{"formula": "Ta₂Rh₄Zn₃", "sg": "C2/m", "xc": "DFT-r2SCAN", "CIELAB lightness": 78, "a* value": 1, "b*": 0.00, "CIELAB chroma": 1}
{"formula": "Ge₆TeSe₃S₂", "sg": "P1", "case": "biaxially strained by -1% in the (001) plane", "xc": "DFT-HSE06", "calculated Eg [eV]": 0.34}
{"formula": "LaZrPt", "sg": "P4/nmm", "xc": "DFT-r2SCAN", "average interband ε₂ between 800 and 2500 nm": 19}
{"formula": "CaLaMn2O6", "sg": "Pmn21", "xc": "r2SCAN+U", "average volume per atom [Å3/atom]": 11.2}
{"formula": "MgB (011̄2) surface", "sg": "R3̄m", "case": "top layer Mg, then B", "xc": "DFT-r2SCAN", "isotropic surface stress f (tensile positive) [N/m]": 1.2}
{"formula": "SmHI₂", "sg": "P6₃/mmc", "xc": "DFT-HSE06", "remark": "4f levels left out", "calculated Eg^dir [eV]": 3.93}
{"formula": "caesium hexafluoroarsenate (CsAsF₆)", "sg": "R3̄", "xc": "DFT-r2SCAN", "calculated Eg [eV]": 6.78}
{"formula": "Cs₂AlH₅", "sg": "P4/mmm", "xc": "SevenNet-l3i5 (machine-learned potential)", "incompressibility [GPa]": 17}
{"formula": "BaGeTeO6", "sg": "P312", "case": "electrons", "xc": "r2SCAN + spin-orbit coupling", "largest ratio of power factor to scattering time at room temperature [×10¹⁰ W/(m K² s)]": 2.9, "largest ratio of power factor to scattering time at 600 K [×10¹⁰ W/(m K² s)]": 7.9, "largest ratio of power factor to scattering time at 900 K [×10¹⁰ W/(m K² s)]": 14}
{"formula": "α-trimagnesium dibismuthide", "sg": "P3̄m1", "xc": "PBE0", "modulus of elasticity in shear (isotropic) [GPa]": 15.6, "E_iso [GPa]": 41.7, "Poisson coefficient ν in the isotropic approximation": 0.332, "elastic stiffness coefficient c11 [GPa]": 69.3, "elastic stiffness coefficient c12 [GPa]": 35.6, "elastic stiffness coefficient c13 [GPa]": 21.3, "experiment": "shear modulus = 13.4 GPa (resonant ultrasound spectroscopy), Young's modulus = 36 GPa (by resonant ultrasound spectroscopy)"}
{"formula": "diiridium trisulfide (Ir₂S₃)", "sg": "Pbcn", "case": "sulfur interstitial (Sᵢ)", "xc": "r2SCAN with HSE06 band edges", "ε(+1/+2) − Ev [eV]": 0.56, "Ec − ε(+1/+2) [eV]": 1.22, "ε(0/+1) − Ev [eV]": 0.62, "Ec − ε(0/+1) [eV]": 1.16}
{"formula": "SnMoO4", "sg": "I41md", "xc": "DFT-r2SCAN", "formation energy per atom [eV/atom]": -1.92}
{"formula": "Y₆SbTe₃S₂", "sg": "C2/m", "xc": "r2SCAN+rVV10", "elastic modulus c11 [GPa]": 124, "elastic modulus c12 [GPa]": 40.7, "elastic modulus c13 [GPa]": 54.5, "elastic modulus c22 [GPa]": 126, "elastic modulus c23 [GPa]": 55.4, "elastic modulus c33 [GPa]": 115}
{"formula": "Ba₆Sb₂PBr₃", "sg": "C2/m", "xc": "r2SCAN+rVV10", "Bader partial charge averaged over Ba sites [e]": 1.36, "Bader partial charge averaged over Sb sites [e]": -1.83, "Bader partial charge averaged over P sites [e]": -1.91, "Bader partial charge averaged over Br sites [e]": -0.86}
{"formula": "rutile ZnF2", "sg": "P42/mnm", "xc": "DFT-PBEsol", "remark": "the highest polar mode's", "TO phonon frequency at Γ [cm-1]": 374}
{"formula": "Ba₂HI₂F", "sg": "P4̄m2", "case": "T = 600 K", "xc": "r2SCAN+rVV10", "cubic anharmonic force as a percentage of the harmonic force at classical thermal displacements": 28, "percentage contribution of four-phonon processes to the scattering of heat-carrying phonons": 27, "100 × κC/(κP + κC)": 12}